formula, space group, system, theory, calculated minimum direct band gap [eV], experimental value
AlB3N4, Cm, uniaxially strained by +1.6% along [100], MS-B86bl, 3.372, -
Ba3MoO6, C2/m, ε_biax = +2% in the (010) plane, DFT (r2SCAN), 2.682, -
C4H5N3O5, P-1, at 1 GPa, HSE06+D3(BJ), 3.644, -
SrAg2SnS4, I222, -2.4% uniaxial strain along [010], N12-SX, 1.870, -
MgHgZn3Te5, R3m, -, r2SCANh, 1.415, -
YCuOSe, P4/nmm, P = 10 GPa, DD-PBE0, 2.749, "YCuOSe (tetragonal layered LaCuOS-type, P4/nmm) at ambient pressure: band gap 2.58 eV (powder, diffuse reflectance)"
Rb2I3BrF2, I4mm, -, hybrid DFT (HSE06), 2.182, -
BaSrHf2O6, Fm-3m, -, DFT (PBEsol), 3.709, -
RaCaSe2, R-3m, -, HISS, 3.663, -
K4HF3, Pm-3m, -, B1WC, 6.057, -
brookite TiO2, -, uniaxially strained by -0.75% along [100], hybrid DFT (HSE06), 3.817, "unstrained TiO2 (brookite, Pbca): band gap 3.2 eV (direct)"
BaSrZr2As4O16, C2/m, -, DFT (PBEsol), 3.488, -